Computed values

Q: What does HSE06, on r²SCAN+rVV10's cells give for tetragonal CsAgBr₂ (space group P4/nmm)?
A: The dE_g/dP (HSE06) is 101 meV per GPa and the derivative of the HSE06 energy gap with respect to ln V is -1.98 eV.

Task: estimate the SevenNet-l3i5+D3(BJ) (machine-learned potential) result for a sheet of Sn2PtS4Se2 (space group C2/m) (1 layer).
Answer: cleaving energy 0.42 J/m^2

Q: What does r2SCAN give for HfTi2Ni9 (space group R-3m)?
A: The calculated band gap is 0.00 eV.

In the lab, unstrained BeO (wurtzite, P63mc) shows a band gap of 10.6 eV.
Task: estimate the GW (G0W0@PBEsol) result for wurtzite beryllium oxide (space group P6₃mc) (-1.5% (0001) biaxial strain).
Answer: calculated band gap 10.64 eV

Q: What does r2SCAN give for monoclinic Ba₃Ta₂S₈ (space group P2/m)?
A: The lowest direct bandgap of the r²SCAN bands used as model input is 1.11 eV.

Task: estimate the G0W0@r²SCAN result for rhombohedral NaPbF₃ (space group R3c) (start: r²SCAN).
Answer: minimum direct G0W0 band gap (r2SCAN starting point) 7.32 eV and Eg,dir − Eg (G0W0 on r2SCAN) 0.04 eV

Q: What does rSCAN give for tetragonal RuPd (space group P4/mmm)?
A: The mean density of states in a window of roughly ±0.4 eV centred on EF is 1.329 states/eV per atom.

Q: What does r²SCAN+rVV10 give for triclinic LaBiTa₂O₈ (space group P1)?
A: The average volume per atom is 13.5 Å3/atom.